Computed values

formula & space group & system & theory & remark & result & experiment \\
\hline
monoclinic SrMgGe$_2$O$_6$ & C2/c & - & DFT (r2SCAN) & - & electron effective mass m* 0.42 mₑ & - \\
1T-HfSe2 & P-3m1 & -2.4% uniaxial strain along [11-20], other dimensions held & rev-vdW-DF2 & - & E(ε) − E(0) 6.395 meV atom⁻¹; longitudinal stress in uniaxial tension (+) or compression (−) -3.088 GPa & - \\
VPt4 & I4/m & - & DFT (r2SCAN) & - & zz component of the V electric-field-gradient tensor in its principal axis system -0.14 ×10²¹ V/m²; asymmetry parameter of the electric field gradient at V 0.00; highest V NQR frequency 0.038 MHz & - \\
L10 CoPt & P4/mmm & (100) surface, ending in Co over Pt and, on the other side, ending in Pt over Co & DFT (r2SCAN) & - & mean specific surface energy 2.12 J/m^2; directionally averaged mean tensile surface stress f 0.5 N/m & - \\
TiSnO4 & I-4m2 & - & DD-PBE0 & - & theoretical direct gap E$_g$,dir 4.508 eV & - \\
NiAs-type AlP & P63/mmc & (11-20) surface, 10.7 Å film & hybrid DFT (HSE06) & - & near-Fermi-level density of states (DOS, window half-width ≈ 0.4 eV) 0.126 states/eV per atom & - \\
trigonal CuSbF$_6$ & P3m1 & - & MS0 & doubtful: it includes the strain energy of another functional's geometry & E$_{form}$ -1.96 eV atom⁻¹ & - \\
NbMoS4 & P2/m & - & HSE06+D3(BJ) & doubtful: it includes the strain energy of another functional's geometry & E$_{form}$ -0.93 eV atom⁻¹ & - \\
cubic Fr$_2$RbSbBr$_6$ & Fm$\bar{3}$m & - & r²SCAN+rVV10 & - & highest Br NQR frequency 77.0 MHz & - \\
monoclinic Ce$_2$Ti$_2$SiO$_9$ & C2/m & - & hybrid DFT (HSE06) & - & theoretical E$_g$^dir 2.06 eV & - \\
monoclinic Co(NO$_3$)$_2$·2H$_2$O & P2$_1$/c & - & hybrid DFT (HSE06) & - & size of the largest magnetic moment inside any cobalt atomic sphere 2.63 μ_B & - \\
monoclinic Na$_3$AlF$_6$ & P2$_1$/c & - & DFT (r2SCAN) & - & lattice parameter a 5.354 Å; b-axis lattice constant 5.585 Å; unit cell dimension c 9.361 Å; interaxial angle β 124.57 degrees & a = 5.392, b = 5.601, c = 7.756 Å (monoclinic alpha phase, powder, 5 K, P21/n setting, neutron diffraction, on the paper's own axes) \\